Calculated properties

YAlS3 in Ama2, No. 40 was studied in HSE06, where its calculated band gap E_g equals 3.28 eV. CrMoCl6 in Fdd2, No. 43 was studied in r²SCAN+U+rVV10, where its heat of formation equals -1.36 eV atom⁻¹. MgAgSb in F-43m (at 3 GPa) was studied in PBEsol, where its average volume per atom equals 21.7 Å³/atom. Experiment gives MgAgSb (I-4c2) at ambient pressure a volume of 22.27 Å³/atom (diffraction). Within PBE, SiTeS in I212121 is found to have an average volume per atom of 29.4 Å³/atom. Mn2CrOsO6 in R3, No. 146 was studied in r²SCAN+U, where its mass density equals 6.82 g/cc and its formation energy with respect to competing phases equals 17 meV per atom. Within PBE, Ba2NH in R-3m, No. 166 (under biaxial strain of +1% in the (0001) plane, other dimensions fixed) is found to have a calculated band gap E_g of 1.06 eV. Within LAK, substitutional Co on the Si site (site 3 of 7) in GeSi7 in P1, No. 1 (sublattice concentration 1/28) (remark: doubtful: it includes the strain energy of another functional's geometry) is found to have a substitutional energy of 2.60 eV. Within r²SCAN+rVV10, Rb2Hg3Se4 in P-1 is found to have an average volume per atom of 30.2 Å³/atom. GdIr2Si2 in P4/nmm was studied in time-dependent LDA, where its position of the main maximum of −Im(1/ε) in TD-DFT equals 20.5 eV. Lu4MnNi3Si4 in P2_1/m, No. 11 was studied in LDA, where its mass density equals 9.54 g/cc and its D(E_F) equals 0.61 per eV per atom. TlC4N3 in P-1, No. 2 was studied in r²SCAN, where its mass density equals 3.23 g/cc, its formation energy with respect to competing phases equals 387 meV per atom and its cohesive energy (E_coh) equals 5.48 eV atom⁻¹. Within PBEsol, BaIr2P2 in I4/mmm, No. 139 is found to have a lowest principal resistivity ρ_min at 300 K (phonon scattering only) of 34.57 micro-ohm cm, a ρ_max/ρ_min over crystal directions of 1.05 and a ρ(300 K) for 8 nm × 8 nm wire of 48.5 micro-ohm cm.